Calculated properties

## Y2Pt8Sb (Amm2)
r²SCAN results
density of states at the Fermi energy: 0.42 per eV per atom

## AgZr4Se8 (R-3m)
r2SCAN+rVV10 results
energy width ΔE of the hyperbolic window: 0.34 eV
interband ε_2 averaged over 800–2500 nm: 0.56

## Ir2Ga2Al (I4/mmm)
r²SCAN results
remark: the magnetic order is undecided
highest magnetic moment on any atom: 0.37 μB
net magnetization: 0.13 T
absolute DOS spin polarization at E_F: 27 %
ferromagnetic stabilization energy relative to the lowest competing magnetic order: 0.0 meV per magnetic atom

## MgCr2O4 (Cmcm)
r²SCAN results
heat of formation: -2.6 eV per atom
experiment: MgCr2O4 (Fd-3m): formation enthalpy -1784 kJ/mol (298.15 K, assessed experimental thermochemistry)

## (001)-oriented BaSr3Ti4O12 surface (P4/mmm), BaO-terminated, with TiO2 beneath and, on the other side, TiO2-terminated, with SrO, TiO2, SrO, TiO2 and SrO beneath
r²SCAN results
γ_avg: 1.09 J/m^2
filled surface-state position with respect to the VB maximum: 0.96 eV
mean tensile surface stress τ (in-plane average): 2.4 N/m

## Ge6Si5C5 (Cm), at 2 GPa
WC results
electronic density of states near the Fermi level (within about 0.4 eV): 0.225 states/eV per atom

## SrTc2O8 (R-3)
r2SCAN shifted to the HSE06 gap results
index of refraction at 589 nm for light polarized perpendicular to the c-axis: 2.08
refractive index at 589 nm for light polarized along c: 2.05

## PtSO4 (P42/m)
r²SCAN results
√⟨u²⟩ per Cartesian component for Pt at 0 K: 0.031 angstrom
√⟨u²⟩ per Cartesian component for S at 0 K: 0.040 angstrom
√⟨u²⟩ per Cartesian component for O at 0 K: 0.056 angstrom

## Fe3Si(111) contact to hexagonal CdS(10-10)
r2SCAN+rVV10 with HSE06 band edges results
remark: this method failed a lab check: a barrier's change between two metals on one substrate
electron injection barrier: 0.285 eV
hole injection barrier: 1.91 eV

## VCu2Au3 (P4/mmm)
r²SCAN results
electric field gradient V_zz at V: -0.42 ×10²¹ V/m²
V-site field-gradient asymmetry parameter: 0.00
absolute value of the nuclear quadrupole coupling constant of vanadium: 0.524 MHz
highest-frequency V NQR line: 0.112 MHz
electric field gradient V_zz at Cu: 0.63 ×10²¹ V/m²
Cu-site field-gradient asymmetry parameter: 0.00

## YAgAuSi2 (I-4m2)
r²SCAN results
average atomic basin volume of yttrium from Bader analysis: 15.9 Å³
average atomic basin volume of silver from Bader analysis: 18.1 Å³
average atomic basin volume of gold from Bader analysis: 22.6 Å³
average atomic basin volume of silicon from Bader analysis: 17.4 Å³

## LiGaO2 (Pna21)
r²SCAN results
hole effective mass along the c axis: 0.94 m_0
hole effective mass along the b axis: 3.9 m_0
effective hole mass parallel to a: 4.2 m_0

## BiF5 (C2/c)
HSE06 results
calculated bandgap energy: 4.2 eV

## Mg2CuSi2 (P4/mbm)
PET-OMAD-S (machine-learned potential) results
single-crystal elastic constant C44: 15.94 GPa
Voigt-Reuss-Hill Poisson ratio ν_VRH: 0.356
speed of sound (longitudinal, polycrystalline): 5.709 km s⁻¹
polycrystalline shear wave velocity: 2.696 km s⁻¹
θ_D^el: 356.6 K

## MnAl6Ge2 (P-62m), on the lattice of MnAl6Si2
MACE-MPA-0 (machine-learned potential) results
isotropic shear modulus μ (Hill approximation): 31.34 GPa
E_VRH: 86.28 GPa
single-crystal elastic constant C11: 161.5 GPa
single-crystal elastic constant C12: 94.50 GPa
single-crystal elastic constant C13: 103.0 GPa
single-crystal elastic constant C33: 128.5 GPa

## Ca12Zn6Sn (Im-3)
r²SCAN results
plasma frequency: 2.21 eV
root-mean-square Fermi velocity: 3.37 ×10⁵ m/s
resistivity–mean free path product (ρλ): 36.8 ×10⁻¹⁶ Ω m²

## RhAsS4 (C2/m)
r2SCAN+rVV10 results
heat of formation: -0.4 eV per atom

## YPtGa (Pnma)
Eliashberg theory (on r2SCAN's linear response, with PBEsol's spin-orbit correction) results
r2SCAN electronic specific heat coefficient γ, including any spin-orbit correction: 5.29 mJ/(mol K²)
T_c (anisotropic Eliashberg, r2SCAN, any SOC correction included): 0.6 K
EPC constant λ (r2SCAN, SOC-corrected where applicable): 0.48
isotropic Eliashberg T_c (r2SCAN, SOC-corrected where applicable): 0.6 K
intrinsic London penetration depth from r²SCAN, with any correction for spin-orbit coupling: 65 nm
r2SCAN superconducting coherence length in the clean limit, including any spin-orbit correction: 672 nm

## LiICl2 (P63/mmc)
GAM results
remark: doubtful
average electronic part of the relative permittivity: 3.601
n_avg (long-wavelength limit, mean over directions): 1.897

## Ti2NbNi2 (P4/mbm)
r²SCAN results
density of states at the Fermi energy: 0.73 per eV per atom

## Cu6GaGe (Pmm2)
r²SCAN results
plasma frequency: 7.24 eV
root-mean-square Fermi velocity: 9.27 ×10⁵ m/s
resistivity–mean free path product (ρλ): 9.10 ×10⁻¹⁶ Ω m²
minimum plasma energy ħω_p: 6.65 eV
max. plasma freq.: 8.15 eV
ρλ along the most favorable axis: 7.63 ×10⁻¹⁶ Ω m²

## MgCdPtO4 (Imma)
r²SCAN results
atomic volume: 12 Å^3/atom

## ScPt (Cmcm)
r²SCAN results
heat of formation: -1.3 eV per atom
experiment: ScPt (Pm-3m): formation enthalpy -209.6 kJ/mol

## AgMgAsO4 (I-4), antisite Mg on the As sublattice
r2SCAN with HSE06 band edges results
remark: further charges may be stable
ZPL position for hole capture by a center of charge -1: 1.77 eV
reorganization energy for hole capture by the q = -1 defect: 0.61 eV
average vibrational quantum for hole capture by a center of charge -1: 36 meV
ΔE_b (classical, nonradiative hole capture, q = -1): 0.55 eV
peak emission energy E_em for hole capture at charge -1 (if radiative): 1.16 eV
emission linewidth at room temperature for hole capture by the -1 charge state: 0.45 eV